Calculations on intermetallic VCo3Pt12 (P4/mmm) with r2SCAN yield a density of states at the Fermi energy including spin-orbit interaction of 0.90 per eV per atom and an E_coh with spin-orbit coupling of 5.24 eV atom⁻¹.

With r2SCAN, we obtain for BGeTa3 (Cmcm) a mean interband ε″ (800–2500 nm) of 39.

With SevenNet-0 (machine-learned potential), we obtain for MgHgTe2 (magnesium mercury telluride) (Pmn21) a cell volume per atom of 35.7 Å3/atom.

Calculations on a fcc Au(100)/β-YSF(0001) stack, fit 4 with r2SCAN+rVV10 with HSE06 band edges (remark: this method failed a lab check: a barrier's change between two metals on one substrate) yield an Ec − EF at the interface of 2.16 eV and an EF − Ev at the interface of 1.37 eV.

Calculations on K3TaF8 (potassium tantalum fluoride) (P63mc) with r2SCAN yield a dominant Raman mode frequency of 634 cm-1, a percentage of the total Raman spectral area in the strongest line of 58, a Raman efficiency dS/dΩ of the most intense line of 35 ×10⁻⁹ per cm per sr, a sum of the scattering efficiencies of all Raman lines of 61 ×10⁻⁹ per cm per sr and an average electronic dielectric constant of 2.13.

With revPBE, we obtain for YAlO3 (Pnma) a cell volume per atom of 10.6 Å3/atom. In experiments on YAlO3 (P63/mmc), the volume is 12.34 Å³/atom (diffraction).

With r2SCAN+U, we obtain for Mn5O8 (manganese oxide) (C2/m) a C44 of 90.8 GPa, a C55 of 21.0 GPa, a C66 of 25.1 GPa, a C15 of 4.5 GPa, a C25 of 5.2 GPa and a C35 of 6.8 GPa.

With r2SCAN, we obtain for Sr2YMnS5 (strontium yttrium manganese sulfide) (Cmc21) a dE_g/dP of 3.2 meV/GPa, a calculated band gap volume deformation potential of -0.15 eV, a calculated direct-gap volume deformation potential aV of 0.09 eV, a d ln M/d ln V of 0.05 and a bulk modulus B of 47.0 GPa.

With WC, we obtain for NaBaLaBr6 (P3) an enthalpy of formation of -2.14 eV atom⁻¹.

With r2SCAN, we obtain for Ba4PtSi3 (barium platinum silicide) (Pmm2) an imaginary part of the interband dielectric function at 3 eV of 12 and an imaginary part of the interband dielectric function at 5 eV of 5.7.

With rVV10, we obtain for SrPb2Br6 (strontium lead bromide) (R-3m) (fixed CaPb2Br6 cell) an electron effective mass m* of 0.39 m_0.

Calculations on antisite Al on the Sn sublattice in Al4SnSe7 (aluminum tin selenide) (Pc) (at the chemical potential limit most favorable to the defect) with r2SCAN+rVV10 with HSE06 band edges yield a formation energy in the +1 charge state with the Fermi level at the valence band maximum of -0.13 eV, a formation energy in the 0 charge state with the Fermi level at the valence band maximum of 1.62 eV and a formation energy in the -1 charge state with the Fermi level at the valence band maximum of 3.77 eV.